{"formula": "Ca5C2Se", "sg": "Cm", "xc": "r²SCAN", "elastic stiffness constant C46 [GPa]": -0.8}
{"formula": "Sc2FeRu3", "sg": "R-3m", "xc": "r²SCAN", "net spin moment [μB/atom]": 0.35}
{"formula": "La4ThP5", "sg": "I4/m", "xc": "r²SCAN+rVV10", "Bader volume averaged over La sites [Å^3]": 22.3, "Bader volume averaged over Th sites [Å^3]": 23.1, "Bader volume averaged over P sites [Å^3]": 31.6}
{"formula": "rubidium hydrogen selenate (RbHSeO4)", "sg": "P212121", "xc": "r²SCAN", "Rb-projected ⟨ω_ph⟩ [cm^-1]": 75, "H-projected ⟨ω_ph⟩ [cm^-1]": 1566, "Se-projected ⟨ω_ph⟩ [cm^-1]": 317, "O-projected ⟨ω_ph⟩ [cm^-1]": 429}
{"formula": "Ba12V4O19", "sg": "C2/m", "xc": "r²SCAN", "average volume per atom [A^3/atom]": 17.9}
{"formula": "Na3ReBr2Cl6", "sg": "C2/m", "xc": "r²SCAN+rVV10", "saturation magnetization [T]": 0.075, "DOS spin polarization at E_F [%]": 100}
{"formula": "C4H4Br4O4Pb3", "sg": "Pbcn", "xc": "HSE06", "theoretical energy band gap [eV]": 4.14, "expt.": "optical gap = 3.71 eV (at an unstated temperature, from a Tauc plot of absorption)"}
{"formula": "ZnSiP", "sg": "Cm", "case": "at 300 K", "xc": "r²SCAN+rVV10", "median speed of the phonons responsible for heat conduction along the easiest heat-flow direction [km/s]": 2.9, "median phonon lifetime (heat-carrying modes, κ_max direction) [ps]": 7.2}